Computed values

[GGA-PBEsol] AlGa2Ge (P4/mmm): mean density of states in a window of roughly ±0.2 eV centred on E_F = 0.383 states/eV per atom, unscreened plasma energy averaged over polarisation directions = 11.12 eV, Drude plasma frequency for light polarized in the basal plane = 10.95 eV, ω_p ∥ c = 11.45 eV, direction-averaged resistivity scaling figure of merit (ρ_0λ) = 6.123 10⁻¹⁶ Ω m², ab-plane ρ × λ = 6.305 10⁻¹⁶ Ω m²
[GGA-PBEsol] PtPdSi4 (P4/mmm): mean density of states in a window of roughly ±0.2 eV centred on E_F = 0.332 states/eV per atom
[WC] Cu3Au-type CrPt3, +3% biaxial strain in the (110) plane: mean density of states in a window of roughly ±0.2 eV centred on E_F = 1.256 states/eV per atom, mean carrier speed at the Fermi energy = 3.061 10⁵ m/s, spin polarization near E_F = 57.01 %, largest single-site spin moment (m_max) = 2.728 Bohr magnetons; vs experiment: unstrained CrPt3 (Pm-3m): ordered moment 2.88 μB (for Cr, polarized neutron diffraction)
[r²SCAN] CuO2Br(11-20) surface (R-3m), 6.3 Å film: mean density of states in a window of roughly ±0.2 eV centred on E_F = 0.558 states/eV per atom, spin polarization near E_F = -4.70 %, largest single-site spin moment (m_max) = 0.664 Bohr magnetons
[HSE] Y2Al3Si2 (C2/m): mean density of states in a window of roughly ±0.2 eV centred on E_F = 0.257 states/eV per atom, VRH shear modulus G = 73.53 GPa, aggregate Young's modulus Y (VRH) = 173.9 GPa, VRH Poisson's ratio = 0.183, longitudinal wave velocity of the polycrystalline aggregate = 6.940 km/s, transverse sound velocity v_t of the polycrystalline aggregate = 4.324 km/s
[r2SCAN+SOC] Hf2AlN MAX phase (P63/mmc): mean density of states in a window of roughly ±0.2 eV centred on E_F = 0.331 states/eV per atom
[GGA-PBEsol] ZrTi2MoN4 (R3m), -1.5% biaxial strain in the (0001) plane, other dimensions held (remark: doubtful: the average over energy may be far from the value at the Fermi level itself, and can even change the other way): mean density of states in a window of roughly ±0.2 eV centred on E_F = 0.423 states/eV per atom
[r²SCAN] LaZrC (Pmmn): mean density of states in a window of roughly ±0.2 eV centred on E_F = 0.817 states/eV per atom, direction-averaged resistivity scaling figure of merit (ρ_0λ) = 17.78 10⁻¹⁶ Ω m²
[GGA-PBEsol] Mo3Al (Immm): mean density of states in a window of roughly ±0.2 eV centred on E_F = 0.741 states/eV per atom, mean carrier speed at the Fermi energy = 3.814 10⁵ m/s, VRH shear modulus G = 104.1 GPa, aggregate Young's modulus Y (VRH) = 271.2 GPa, unscreened plasma energy averaged over polarisation directions = 4.836 eV, direction-averaged resistivity scaling figure of merit (ρ_0λ) = 9.898 10⁻¹⁶ Ω m²
[HSE] Sc2CoRh3Sn2 (Fmmm), +3% uniaxial strain along [100], other dimensions held: mean density of states in a window of roughly ±0.2 eV centred on E_F = 0.376 states/eV per atom
[GGA-PBEsol] Ag5Cu (P4/mmm): mean density of states in a window of roughly ±0.2 eV centred on E_F = 0.270 states/eV per atom, VRH shear modulus G = 29.74 GPa, aggregate Young's modulus Y (VRH) = 82.60 GPa, elastic constant C11 = 168.3 GPa, elastic constant C12 = 85.86 GPa, elastic constant C13 = 117.0 GPa
[r²SCAN] AuInTeSe (P4mm): mean density of states in a window of roughly ±0.2 eV centred on E_F = 0.391 states/eV per atom
[r²SCAN] Heusler TiNi2Ga (Fm-3m): mean density of states in a window of roughly ±0.2 eV centred on E_F = 0.793 states/eV per atom, mean carrier speed at the Fermi energy = 3.026 10⁵ m/s, VRH shear modulus G = 60.37 GPa, aggregate Young's modulus Y (VRH) = 163.3 GPa, elastic constant C11 = 220.5 GPa, elastic constant C12 = 166.0 GPa
[r²SCAN] Pt2PdNi3 (P2/m), on the lattice of Co2PdNi3: mean density of states in a window of roughly ±0.2 eV centred on E_F = 1.043 states/eV per atom, spin polarization near E_F = -61.84 %, largest single-site spin moment (m_max) = 0.760 Bohr magnetons
[PBEsol+SOC] Ti3Mo2Pt (P4/mmm), at 6 GPa: mean density of states in a window of roughly ±0.2 eV centred on E_F = 0.983 states/eV per atom
[r²SCAN] rock salt tantalum carbide (Fm-3m), +3% uniaxial strain along [110]: mean density of states in a window of roughly ±0.2 eV centred on E_F = 0.305 states/eV per atom, mean carrier speed at the Fermi energy = 9.749 10⁵ m/s, unscreened plasma energy averaged over polarisation directions = 8.334 eV, direction-averaged resistivity scaling figure of merit (ρ_0λ) = 7.103 10⁻¹⁶ Ω m², tension-positive uniaxial stress = 13.79 GPa; vs experiment: unstrained TaC (Fm-3m): plasma energy 7.9 eV (fit to optical phase data)
[HSE] ZrTa2C (Cmmm), (100) surface, 7.2 Å film: mean density of states in a window of roughly ±0.2 eV centred on E_F = 0.468 states/eV per atom
[OFR2] LuRu (Pm-3m): mean density of states in a window of roughly ±0.2 eV centred on E_F = 1.036 states/eV per atom, mean carrier speed at the Fermi energy = 4.893 10⁵ m/s, unscreened plasma energy averaged over polarisation directions = 7.218 eV, direction-averaged resistivity scaling figure of merit (ρ_0λ) = 6.762 10⁻¹⁶ Ω m²
[TM] D03 Cu3Sn: mean density of states in a window of roughly ±0.2 eV centred on E_F = 0.209 states/eV per atom, mean carrier speed at the Fermi energy = 12.43 10⁵ m/s
[r²SCAN] lanthanum monoxide(001) surface (I-43m), 11.1 Å film: mean density of states in a window of roughly ±0.2 eV centred on E_F = 0.493 states/eV per atom
[vdW-DF] TiTaNiGa5 (P4/mmm), on the lattice of TiTaNiAl5: mean density of states in a window of roughly ±0.2 eV centred on E_F = 0.788 states/eV per atom, spin polarization near E_F = -3.20 %, largest single-site spin moment (m_max) = 0.265 Bohr magnetons
[r2SCAN+SOC] BaPt4Cd (F-43m), +2% biaxial strain in the (001) plane, other dimensions held: mean density of states in a window of roughly ±0.2 eV centred on E_F = 0.768 states/eV per atom, ΔE vs. the undeformed cell = 13.60 meV atom⁻¹, mean in-plane stress σ_∥ (positive = tensile) = 5.287 GPa
[optB86b-vdW] InAl3N3As (R3m), -0.75% biaxial strain in the (0001) plane: mean density of states in a window of roughly ±0.2 eV centred on E_F = 0.148 states/eV per atom
[r²SCAN] Ir5Ni (P4/mmm): mean density of states in a window of roughly ±0.2 eV centred on E_F = 0.935 states/eV per atom